## SrZn$_2$O$_3$ [Cmc2$_1$]
DFT (PBEsol) results
density: 5.26 g/cm³
energy above competing phases: 18 meV/atom

## Ag$_8$SF$_6$ [R$\bar{3}$]
DFT (r2SCAN) results
lattice constant a: 9.145 Å
lattice constant c: 9.890 Å
density: 7.017 g/cm³
mean distance to the nearest neighbour: 2.209 Å
shortest distance from Ag to its first shell of neighbours: 2.177 Å
longest distance from Ag to its first shell of neighbours: 2.291 Å

## Sr2Mg(BO3)2 [C2/m], (11-2) surface, ending in 2 O over Sr
DFT (r2SCAN) results
filled surface states above valence top: 0.41 eV
empty surface states below conduction bottom: 0.75 eV
tensile surface stress averaged over directions: 0.4 N/m

## K$_3$Cu$_3$P$_2$ [R$\bar{3}$m]
r²SCAN+SOC results
remark: The undoped crystal's own electrons and holes change the coefficient by 10 μV/K or more up to 10¹⁸ per cm³ at 900 K, and the second set's often at heavier doping and lower temperature too. Those values hang on the gap, and on giving electrons and holes the same relaxation time. r2SCAN usually makes a gap too narrow. HSE06 gives these bands a gap of 2.08 eV
undoped conductivity over relaxation time (900 K): 0.0026 ×10¹⁸ per Ω m s

## Re$_3$B [Cmcm]
optB88-vdW results
lattice constant a: 2.907 Å
lattice constant b: 9.425 Å
lattice constant c: 7.349 Å
experimental value: a = 2.89, b = 9.313, c = 7.258 Å (diffraction, on the paper's own axes)

## EuNi2Ga [P63/mmc]
DFT (PBEsol) results
lowest optical phonon at the zone centre (negative if imaginary): 50.14 cm⁻¹

## Zr$_5$Ti [Amm2]
DFT (r2SCAN) results
electrons per atom (filled shells, Zr 4d): 3.1
band centre from the Fermi level (filled shells, Zr 4d): -1.59 eV
electrons per atom (filled shells, Ti 3d): 2.8
band centre from the Fermi level (filled shells, Ti 3d): -1.25 eV

## Ca$_3$BiP [P2$_1$/m]
r²SCAN shifted to the HSE06 gap+SOC results
calculated onset above band gap: 0.27 eV
onset of direct absorption at 10 per μm: 1.83 eV
direct absorption at 589 nm: 19 per μm
efficiency of an ideal solar cell 0.5 μm thick by direct absorption: 19.2 %

## KLiNpBr6 [P-31c]
r²SCAN+U results
site moments (Np): 2.99 μB

## TaNbRh2Sn2 [Pm]
r²SCAN shifted to the HSE06 gap results
refractive index at long wavelengths: 4.24
electronic permittivity: 18.0
refractive index at 589 nm: 5.83
birefringence at long wavelengths: 0.001
birefringence at 589 nm: 0.029
onset of direct absorption at 1 per μm: 1.82 eV

## Ca$_4$Nb$_2$O$_9$ [P1]
DFT (r2SCAN) results
energy above hull: 23 meV/atom
cohesive energy: 6.34 eV/atom
density: 4.22 g/cm³

## Co$_4$GaAl$_3$ [Pmmm]
DFT (r2SCAN) results
plasma frequency: 4.05 eV
rms Fermi velocity: 6.14 ×10⁵ m/s
resistivity times mean free path: 20.0 ×10⁻¹⁶ Ω m²
lowest plasma frequency: 3.61 eV
highest plasma frequency: 4.52 eV
resistivity times mean free path along best axis: 15.5 ×10⁻¹⁶ Ω m²